Simulation summary

P63/mmc MoS2(0001) on P42/mnm MgF2(101) | r2SCAN+rVV10 with HSE06 band edges | valence band discontinuity ΔE$_{v}$ (positive if higher in MoS$_{2}$): 4.94 eV | conduction band discontinuity ΔE$_{c}$ (positive if higher in MoS$_{2}$): -3.24 eV
Na$_{2}$MnSnO$_{4}$ [P2/m], antiferromagnetic order between adjacent (100) planes | GGA-PBEsol | net spin moment: 0.00 μB per atom
Sr$_{3}$Cu$_{2}$Sc$_{2}$O$_{5}$S$_{2}$ [I4/mmm], free carriers (electrons) | HSE06 with spin–orbit coupling | thermopower S with 1e+18 carriers/cm³ at 600 K: -462 μV K⁻¹ | thermopower S with 1e+19 carriers/cm³ at 600 K: -269 μV K⁻¹ | thermopower S with 1e+20 carriers/cm³ at 600 K: -105 μV K⁻¹
YMgCuAg [F-43m] | r²SCAN (remark: metallic, and in good metals electrons carry most of the heat) | K/μ: 4.03 | P-wave velocity V$_{P}$: 4.03 km/s | sound velocity v$_{T}$ (shear mode): 1.74 km/s | v$_{m}$: 1.97 km/s | θ$_{Debye}$: 217 K | κ$_{L}$,min: 0.57 W/m·K
CdAlSiN$_{3}$ [P2$_{1}$], biaxially strained by -1.5% in the (100) plane | GGA-PBEsol | lowest optical-branch frequency at the BZ center (negative for an imaginary mode): 112.8 cm⁻¹
GaAlO$_{3}$ [Pna2$_{1}$], (100) surface, outermost layer 3 O, subsurface 2 O, from the bulk band edges | r²SCAN | valence band maximum below the vacuum level: 7.78 eV
Sc$_{3}$SiSe$_{2}$ [C2/c], (131) surface, outermost layer Sc$_{3}$SiSe$_{2}$, subsurface Sc$_{3}$SiSe$_{2}$ | r²SCAN | azimuthally averaged tensile surface stress: 1.6 N/m
Ni9Ge2Si [P4/mmm] | r²SCAN | hyperbolic bandwidth: 0.00 eV | absorptive part ε$_{2}$ of the interband dielectric function averaged from 800 to 2500 nm: 57
Y$_{2}$MgSe$_{4}$ spinel, at a temperature of 300 K | r2SCAN+rVV10 | phonon thermal conductivity (κ$_{ph}$): 6.0 W/m·K | isotope-pure lattice thermal conductivity (LTC): 6.1 W/m·K | lattice thermal conductivity at a crystallite size of 100 nm: 3.0 W/m·K | thermal diffusivity due to phonons: 4.2 mm²/s | volumetric heat capacity at constant volume: 1.42 MJ/(m³ K) | heat-capacity-weighted anharmonic linewidth-to-frequency ratio in percent: 1.1
Sr3Mn2GaO9 [P-3m1] | r2SCAN+U | volume per atom: 11.3 Å3/atom
Ba$_{5}$Bi$_{2}$Te$_{2}$ [R-3m] | r2SCAN+rVV10 | shear modulus: 12 GPa | Young's modulus E: 31 GPa
Ca$_{2}$GaAlO$_{5}$ [Ima2], free carriers (electrons) | HSE06 with spin–orbit coupling | thermopower S with 1e+18 carriers/cm³ at 600 K: -480 μV K⁻¹ | thermopower S with 1e+19 carriers/cm³ at 600 K: -285 μV K⁻¹ | thermopower S with 1e+20 carriers/cm³ at 600 K: -115 μV K⁻¹
orthorhombic SiS2 [Ibam], +3% uniaxial strain along [100], other dimensions held | HSE06+D3 (remark: without LO-TO splitting) | highest phonon wavenumber at q = 0 (without LO–TO splitting): 637 cm⁻¹ [measured: unstrained SiS2 (bulk chain structure of edge-sharing tetrahedra, Ibam): highest zone-centre phonon 630 cm⁻¹ (Raman)]
CoSnTeO$_{6}$ [P-31c] | r2SCAN+U and HSE06 | static k value: 10.4
tetradymite-type Bi$_{2}$Te$_{2}$Se | HSE06+D3 | calculated lowest direct bandgap: 0.644 eV [measured: band gap 0.3 eV (kawazulite, rhombohedral tetradymite-type, single crystal, 295 K, infrared reflectance with Kramers-Kronig analysis)]
rocksalt SnSe [Fm-3m], (110) surface, 6.3 Å thick | revTPSS | surface energy: 0.49 J m-2
cubic Li$_{2}$S(110)/orthorhombic Bi$_{2}$GeO$_{5}$(100) stack | r2SCAN+rVV10 with HSE06 band edges | valence band discontinuity ΔE$_{v}$ (positive if higher in Li$_{2}$S): 1.39 eV | conduction band discontinuity ΔE$_{c}$ (positive if higher in Li$_{2}$S): 2.18 eV
ScVO$_{3}$ [Ibca] | HSE (remark: the magnetic order is undecided) | maximum magnetic moment on an individual atom: 1.55 Bohr magnetons | saturation magnetization: 0.42 T | energy advantage of parallel spin alignment over the best alternative arrangement: -1 meV per magnetic atom
Mo$_{5}$Cr$_{11}$ [Pm] | r²SCAN | heat of formation: 0.12 eV/atom
Te2SO3 [P-6m2] | r2SCAN+rVV10 (remark: the magnetic order is undecided) | maximum magnetic moment on an individual atom: 0.07 Bohr magnetons | saturation magnetization: 0.02 T | magnitude of the spin polarization at the Fermi level: 42 % | energy advantage of parallel spin alignment over the best alternative arrangement: 3 meV per magnetic atom
ZrNi$_{2}$Pd [P4/mmm] | r²SCAN | V$_{zz}$(Zr): 0.48 ×10²¹ V/m² | asymmetry parameter of the electric field gradient at Zr: 0.00 | modulus of the zirconium nuclear quadrupole coupling e²Qq/h: 2.06 MHz | highest-frequency Zr NQR line: 0.617 MHz | V$_{zz}$(Ni): -3.96 ×10²¹ V/m² | asymmetry parameter of the electric field gradient at Ni: 0.67
FrCaBO$_{3}$ [P2$_{1}$3], at a temperature of 300 K | r²SCAN | median v$_{g}$ (heat carriers): 1.7 km/s
Cu4Zn3 [Immm] | r²SCAN | shear modulus: 40.4 GPa | Young's modulus E: 110 GPa | transverse contraction ratio: 0.37 | theoretical density: 8.69 g cm⁻³ | incompressibility K: 138 GPa | universal anisotropy: 7.2
Ca$_{3}$Ni$_{2}$O$_{5}$ [Immm] | rVV10 | net spin moment: 0.06 μB per atom
Rb2WOCl5 [I4mm], +1.5% uniaxial strain along [001] | PET-OMat-S (machine-learned potential) | lowest optical-branch frequency at the BZ center (negative for an imaginary mode): -32.43 cm⁻¹
GaSnF$_{5}$ [Immm] | r²SCAN | electron mass parallel to the b-axis: 0.55 m_0 | effective electron mass in the a direction: 0.58 m_0 | electron effective mass along the c axis: 0.91 m_0
MgTaC$_{2}$ [R-3m] | r²SCAN | bulk modulus: 189 GPa
ordered In$_{0.5}$Ga$_{0.5}$Sn [P4/mmm] | r²SCAN | shear modulus: 8.0 GPa | Young's modulus E: 22.6 GPa | transverse contraction ratio: 0.42 | theoretical density: 7.06 g cm⁻³ | incompressibility K: 47.7 GPa | universal anisotropy: 1.3
YMgAg [P-62m], dilute solid solution of manganese | r²SCAN (remark: it replaces Ag; with a chemical potential of -0.63 eV for the replaced atom) | solution energy relative to the elemental solute: 0.29 eV
Tl$_{2}$Cr$_{2}$AsS$_{6}$ [C2/m] | r²SCAN | splitting between the top valence band and the next same-spin band: 0.00 eV
YCu$_{3}$Ni$_{4}$O$_{12}$ [Im-3] | r²SCAN | Curie temperature T$_{C}$: 414 K | mean-field ordering temperature: 623 K | θ$_{CW}$: 623 K | spin-wave bandwidth: 701 meV
SnS2 [Fd-3m], P on S's site | r2SCAN with HSE06 band edges (remark: further charges may be stable) | spectral width of the emission at T = 300 K (h⁺ capture, initial q = -1): 0.35 eV